| compound | space group | case | method | remark | linear CTE α_avg (300 K) [ppm/°C] | Grüneisen coefficient at a temperature of 300 K | heat capacity at constant pressure (300 K) [J/(mol K)] | standard entropy at 298.15 K [J/(mol K)] | observed |
|---|---|---|---|---|---|---|---|---|---|
| Na4H3F | Pm-3m | - | PBEsol | doubtful | 34.85 | 1.355 | 152.24 | 166.96 | - |
| B3 beryllium telluride (BeTe) | - | - | LDA | - | 7.066 | 0.871 | 40.86 | 51.60 | linear thermal expansion coefficient = 7.66 10⁻⁶/K (zinc blende, 300 K) |
| Hf3TiB8 | P6/mmm | - | PBEsol | - | 4.760 | 1.357 | 189.7 | 153.5 | - |
| zinc blende aluminum phosphide (AlP) | - | - | PBEsol | - | 2.886 | 0.450 | 41.32 | 42.46 | linear thermal expansion coefficient = 4.5 10⁻⁶/K (300 K), heat capacity = 10 cal/(mol K) (298 K), standard entropy = 47.3 J/(mol K) (zincblende, 298.15 K) |
| Ca₃PbS₄ | Pm-3m | - | PET-OMAD-S (machine-learned potential) | - | 13.80 | 1.450 | 191.12 | 262.48 | - |
| half-Heusler ScPdSb | - | - | PBEsol | - | 9.560 | 1.699 | 71.85 | 100.77 | - |
| rock salt lead selenide (PbSe) | Fm-3m | - | PET-OMAD-S (machine-learned potential) | - | 21.99 | 2.191 | 51.36 | 105.34 | linear thermal expansion coefficient = 19.4 10⁻⁶/K (cubic, 300 K), Grüneisen parameter = 2 (powder, 298 K, thermodynamic), heat capacity = 50.2 J/(mol K) (cubic, 298 K), standard entropy = 102.5 J/(mol K) (298.15 K, evaluated compilation) |
| Na₂BrCl | P4/mmm | - | PBEsol | - | 39.78 | 1.724 | 102.44 | 159.40 | - |
| rock salt zirconium nitride (ZrN) | Fm-3m | - | PBEsol | - | 6.100 | 1.777 | 39.96 | 37.50 | linear thermal expansion coefficient = 7.2 10⁻⁶/K (B1 (NaCl)), heat capacity = 40.22 J/(mol K) (296.7 K, corrected for impurities), standard entropy = 9.29 cal/(mol K) (298 K, S298 - S0, without zero-point entropy) |
| AgAu | P4/mmm | - | PBEsol | - | 14.92 | 2.705 | 50.86 | 87.72 | Au0.5Ag0.5 (alloy, Fm-3m): linear thermal expansion coefficient = 16.4 10⁻⁶/K (273 to 373 K, weighing in water at several temperatures) |
| AlB2-type vanadium diboride (VB2) | P6/mmm | - | PET-OMAD-S (machine-learned potential) | - | 5.245 | 1.347 | 45.51 | 32.01 | linear thermal expansion coefficient = 7.6 10⁻⁶/K, heat capacity = 48.6 J/(mol K) (hexagonal), standard entropy = 30.12 J/(mol K) (298.15 K) |
| ZnSe (zinc selenide) | - | - | PBE | - | 8.700 | 0.890 | 47.90 | 74.40 | linear thermal expansion coefficient = 7 10⁻⁶/K (298 K, approximate value), Grüneisen parameter = 0 (zincblende, low-temperature limit, from thermal expansion), heat capacity = 49 J/(mol K) (sphalerite), standard entropy = 71.1 J/(mol K) (cubic, 298 K) |
| LaZn | Pm-3m | at 2 GPa | PBEsol | - | 9.115 | 0.969 | 50.64 | 94.18 | - |
| body-centered cubic tantalum (Ta) | - | - | PBEsol | - | 6.713 | 1.794 | 25.42 | 41.07 | linear thermal expansion coefficient = 6.5 10⁻⁶/K (at STP), Grüneisen parameter = 1.75 (from cV/beta extrapolated to 0 K), heat capacity = 25.3 J/(mol K) (bcc, 298 K), standard entropy = 9.9 cal/(mol K) (bcc) |
| Cr (chromium) | Im-3m | P = 8 GPa | PBE | - | 5.751 | 1.530 | 22.43 | 21.79 | Cr (Im-3m) at ambient pressure: linear thermal expansion coefficient = 4.9 10⁻⁶/K (298 K, CRC Handbook value), Grüneisen parameter = 1.3 (from cV/beta extrapolated to 0 K), standard entropy = 23.8 J/(mol K) (298.15 K, evaluated compilation); Cr (bcc, Im-3m) at ambient pressure: heat capacity = 23.3 J/(mol K) (298 K) |
| SrCd2P2 | C2/m | - | PBEsol | - | 13.37 | 1.437 | 119.60 | 181.35 | - |